Computed values

Formula & Space group & System & Theory & Remark & Result & experiment \\
\hline
PrNiSbO$_{6}$ & P312, No. 149 & element: Ni & r2SCAN, harmonic & - & lowest zone-centre optical mode frequency calculated with r2SCAN (negative if imaginary) 123 cm⁻¹; highest q = 0 phonon frequency from the analytic part of the r2SCAN dynamical matrix 701 cm⁻¹; lowest r2SCAN vibrational frequency among modes that double the unit cell (negative for an imaginary mode) 36 cm⁻¹; frequency of the leading phonon instability in r²SCAN (negative, 0 if no mode is unstable) 0 cm⁻¹; maximum phonon energy ħω_max (r²SCAN) 710 cm⁻¹; r2SCAN phonon frequency averaged over all modes 390 cm⁻¹ & - \\
Sc$_{5}$FeZn$_{4}$ & P4/mmm, No. 123 & - & r2SCAN meta-GGA & - & average volume of scandium atoms by Bader partitioning 12.1 Å³; average volume of iron atoms by Bader partitioning 23.2 Å³; average volume of zinc atoms by Bader partitioning 24.3 Å³ & - \\
Rb$_{2}$InNpO$_{6}$ & Fm$\bar{3}$m, No. 225 & - & r2SCAN meta-GGA & - & E$_{hull}$ 62 meV per atom; cohesive energy 4.83 eV/atom; calculated density 6.85 g cm⁻³; formation energy per atom including spin-orbit coupling -2.335 eV/atom & - \\
Na$_{4}$P$_{2}$O$_{7}$ & P2$_{1}$2$_{1}$2$_{1}$, No. 19 & - & r2SCAN meta-GGA & - & Pugh's ductility index (B/G) 1.88; speed of longitudinal sound waves 5.70 km s⁻¹; transverse elastic wave velocity v$_{t}$ 3.18 km s⁻¹; Debye-averaged speed of sound 3.54 km s⁻¹; Debye temperature θ$_{D}$ 449 K; minimal lattice thermal conductivity (k$_{min}$) 1.2 W m-1 K-1 & - \\
rhombohedral RbLaS2(10-14) grown on cubic BaSnO3(110) & - & - & r2SCAN+rVV10 with HSE06 band edges & - & valence band discontinuity ΔE$_{v}$ (positive if higher in RbLaS$_{2}$) 2.17 eV; conduction band discontinuity ΔE$_{c}$ (positive if higher in RbLaS$_{2}$) 3.02 eV & - \\
Bi$_{3}$VO$_{7}$ & P$\bar{1}$, No. 2 & (001)-oriented surface & r2SCAN meta-GGA & - & surface IP 6.20 eV & - \\
MgGaCrS$_{4}$ & Imma, No. 74 & - & r2SCAN meta-GGA & - & magnetization M 0.00 μ_B/atom & - \\
LaZnAsO & R$\bar{3}$m, No. 166 & (10$\bar{1}$4)-oriented surface, terminated by ZnO over LaAs, from the bulk band edges & HSE06 hybrid DFT & - & surface electron affinity χ 2.39 eV & - \\
CdZnTe$_{2}$ & Cm, No. 8 & tellurium monovacancy (VTe), position 2a, x/a = 0.31, y/b = 0, z/c = 0.32 & r2SCAN+rVV10 with HSE06 band edges & further charges may be stable & transition level (0/2+) above E$_{v}$ 0.72 eV; transition level (0/2+) below E$_{c}$ 1.12 eV & - \\
Li$_{3}$PaS$_{4}$ & P2/c, No. 13 & - & r2SCAN+SOC & - & bandgap (r2SCAN, SOC included) 1.84 eV & - \\
SrLaScO$_{4}$ & Cmc2$_{1}$, No. 36 & - & r2SCAN meta-GGA & has imaginary modes; without LO-TO splitting & maximum zone-center phonon frequency (no LO-TO splitting) 739 cm⁻¹ & - \\
KTlPb$_{2}$Br$_{6}$ & R3, No. 146 & - & GGA-PBEsol & - & single-crystal elastic constant C13 17.79 GPa; single-crystal elastic constant C33 20.39 GPa; single-crystal elastic constant C44 7.30 GPa; polycrystalline Poisson's ratio ν (Hill average) 0.390; polycrystalline longitudinal sound velocity 2.308 km s⁻¹; shear sound speed (polycrystalline) 0.979 km s⁻¹ & - \\
RbCuCl3 & C2/c & (110) surface, ending in RbCl over Rb & r2SCAN meta-GGA & - & displacement of surface rubidium atoms away from the middle of the slab -0.26 Å; displacement of surface chlorine atoms away from the middle of the slab 0.01 Å & - \\
Ti$_{2}$IrRh$_{5}$ & I4/mmm, No. 139 & - & BEEF-vdW & - & volume per atom 14.4 Å³ per atom & - \\
MnHfSb$_{2}$O$_{8}$ & Cmmm, No. 65 & - & r2SCAN+U & - & E$_{hull}$ 29 meV per atom; calculated density 6.94 g cm⁻³; formation energy per atom including spin-orbit coupling -2.281 eV/atom & - \\
C5H9EuN2O8 & C2221, #20 & - & HSE06 hybrid DFT & - & theoretical direct band gap 3.59 eV & - \\
fcc indium metal & - & - & r2SCAN meta-GGA & - & ε″ (interband, 0.5 eV) 43; ε″ (interband, 0.75 eV) 24; ε″ (interband, 1 eV) 20; ε″ (interband, 1.25 eV) 24; ε″ (interband, 1.5 eV) 45; ε″ (interband, 2 eV) 14 & - \\
AgPt2Se4 & Fd-3m & - & r2SCAN meta-GGA & - & modulus of elasticity in shear 15.7 GPa; Young's modulus (Y) 44.3 GPa; Poisson ratio 0.41; calculated density 8.65 g cm⁻³; bulk modulus (K) 81.8 GPa; A^U 2.0 & - \\
AuIn2 & Fm-3m & - & DFT-LDA & - & bulk modulus K 77 GPa & - \\
Sr$_{2}$CrO$_{2}$Cl$_{2}$ & I4/mmm, No. 139 & in the Sr$_{2}$CoO$_{2}$Cl$_{2}$ lattice & GGA-PBEsol & - & lowest optical phonon frequency at Γ (imaginary shown as negative) 97.79 cm⁻¹ & - \\
FeIr$_{2}$Be & Fm$\bar{3}$m, No. 225 & (211)-oriented surface & r2SCAN meta-GGA & - & surface formation energy 2.96 J/m2 & - \\
indium oxide fluoride & Fddd, No. 70 & (111)-oriented surface & r2SCAN meta-GGA & - & surface formation energy 1.03 J/m2 & - \\
C$_{3}$H$_{6}$N$_{8}$O & P2$_{1}$/c, No. 14 & - & r2SCAN+rVV10 & - & volume per atom 9.2 Å³ per atom & volume 9.62 Å³/atom (116 K, diffraction) \\
cubic Y2O3 & Ia-3 & Ca on Y's site next to F on O's site & PBE0 & - & E$_{bind}$ (energy released on pairing) for (Ca$_\text{Y}$-F$_\text{O}$)$^{1+}$ from Ca$_\text{Y}^{0}$ + F$_\text{O}^{1+}$ 0.30 eV; E$_{bind}$ (energy released on pairing) for (Ca$_\text{Y}$-F$_\text{O}$)$^{0}$ from Ca$_\text{Y}^{1-}$ + F$_\text{O}^{1+}$ 0.55 eV & - \\
CoTe2 & P-3m1 & - & GGA-PBEsol & - & e-ph resistivity at 300 K (I ∥ ab) 18.62 μΩ-cm; phonon contribution to the c-axis resistivity at 300 K 41.30 μΩ-cm; electron-phonon mass enhancement parameter λ 0.477; electron MFP at 300 K 6.652 nm & - \\
HfP$_{2}$S$_{6}$ & P4$_{2}$/m, No. 84 & - & r2SCAN shifted to the HSE06 gap & - & direct absorption edge (α = 1 μm⁻¹) 3.09 eV; theoretical blueshift of the absorption onset from the bandgap 0.37 eV; direct absorption edge (α = 10 μm⁻¹) 3.27 eV; direct contribution to the absorption coefficient at 589 nm 0.00 per μm; η$_{max}$ of an ideal 0.5 μm thick solar cell (direct transitions only) 3.1 % & - \\
Cs2MnFe(CN)6 & Fm-3m & - & r2SCAN meta-GGA & has imaginary modes & minimum phonon frequency (negative if imaginary) -36 cm⁻¹; upper limit of the phonon spectrum 2183 cm⁻¹ & - \\
HfZrTi$_{10}$ & P$\bar{6}$m2, No. 187 & - & r2SCAN meta-GGA & - & modulus of elasticity in shear 50 GPa; Young's modulus (Y) 130 GPa & - \\
Ba$_{2}$Ga$_{2}$Al$_{2}$Se$_{5}$S$_{3}$ & P1, No. 1 & - & r2SCAN meta-GGA & - & directionally averaged hole effective mass (harmonic mean) 0.711 m_e; maximum zone-centre phonon frequency ω$_{max}$ of the modelled cell 455.9 cm⁻¹; enthalpy of mixing ΔH$_{mix}$ from the P4/nbm end members BaGaAlS$_{4}$ and BaGaAlSe$_{4}$ 5.529 meV per atom & - \\
Mg4Sb2O9 & P-3c1 & at 600 K & r2SCAN meta-GGA & - & frequency at 50% cumulative lattice thermal conductivity for 100 nm grains 89 cm⁻¹; frequency at 90% cumulative lattice thermal conductivity for 100 nm grains 248 cm⁻¹ & - \\
MnPd4H & Cmmm & double counting: fixed, bands: r2scan, kelvin: 600 & r2SCAN+DMFT at 600 K with a fixed double counting & - & magnetic-ion share of the DMFT DOS at the gap edge where that share is smaller (0 if gapless or if a wide band sets the gap) 0.00 %; DMFT average long-lived local moment per Mn atom 4.22 Bohr magnetons & - \\
MgCd$_{2}$Hg$_{2}$Te$_{5}$ & Imm2, No. 44 & - & MACE-MPA-0 (machine-learned potential) & - & volume per atom 36.5 Å³ per atom & - \\